Compound & Space group & Theory & Remark & E$_{form}$ [eV/atom] & expt. \\
\hline
sodium gold hydride NaAuH$_{2}$ & R$\bar{3}$m, #166 & RPA@r2SCAN & - & -0.17 & - \\
yttrium nickel boride YNi$_{2}$B$_{2}$ & Fddd, #70 & LDA & - & -0.48 & - \\
intermetallic MgHf$_{6}$Zr & Amm2, #38 & r²SCAN & - & 0.05 & - \\
lanthanum tin oxide La$_{2}$Sn$_{2}$O$_{7}$ & Fd$\bar{3}$m, #227 & r²SCAN & - & -2.81 & formation enthalpy -3091 kJ/mol (drop solution calorimetry with the oxides' enthalpies) \\
intermetallic ScPtAu$_{2}$ & I4/mmm, #139 & r²SCAN & - & -0.79 & - \\
MgLa$_{2}$SiO$_{6}$ & R$\bar{3}$, #148 & BEEF-vdW & - & -3.22 & - \\
YFe$_{2}$SiP & I4mm, #107 & TM & - & -0.93 & - \\
intermetallic Nb$_{3}$Ru$_{5}$Ir$_{4}$ & Pmmm, #47 & MACE-MPA-0 (machine-learned potential) & - & -0.37 & - \\
CuCd2GaSe4 & I-42m & r2SCAN+SOC & doubtful: it includes the strain energy of another functional's geometry & -0.65 & - \\
ruthenium nitride RuN$_{4}$ & P$\bar{1}$, #2 & PET-OMat-S (machine-learned potential) & doubtful: it relaxed to a cell whose proportions differ from the given one's by over 8% & 0.53 & - \\
sphalerite ZnTe & - & PBE & - & -0.47 & formation enthalpy -28.1 kcal/mol (298 K) \\
Nb$_{6}$Si$_{7}$As$_{5}$ & P4mm, #99 & r²SCAN & - & -0.61 & - \\
Ni2HgGa & P42/mmc & PBEsol & - & -0.13 & - \\
tetragonal Al1 Cu2 Mn1 Se4 & I4̄, no. 82 & r²SCAN & - & -0.66 & - \\
intermetallic PtAu$_{4}$In & P$\bar{6}$m2, #187 & MACE-MPA-0 (machine-learned potential) & - & -0.01 & - \\
intermetallic Mg$_{3}$RuPd$_{2}$In$_{3}$ & P$\bar{6}$2m, #189 & optB88-vdW & doubtful: it includes the strain energy of another functional's geometry & -0.35 & - \\
intermetallic CaTi$_{2}$Pd$_{9}$ & P4/mmm, #123 & r²SCAN & - & -0.63 & - \\
cadmium tin chloride CdSnCl$_{6}$ & R$\bar{3}$, #148 & r²SCAN & - & -1.18 & - \\
La$_{4}$Y$_{2}$Ge$_{3}$Se$_{3}$ & Cm, #8 & r²SCAN & - & -1.65 & - \\
Ca$_{4}$As$_{2}$S & I$\bar{4}$2d, #122 & r2SCAN+rVV10 & - & -1.69 & - \\
intermetallic Fe$_{3}$Zn & Fm$\bar{3}$m, #225 & PBEsol & - & 0.06 & - \\
gold gallium antimonide Au$_{8}$Ga$_{2}$Sb & C2/m, #12 & LDA & - & -0.06 & - \\
RbErGeBr$_{6}$ & P312, #149 & r2SCAN+rVV10 & - & -1.58 & - \\
Zr6RuGe2 & P-62m & r²SCAN & - & -0.61 & - \\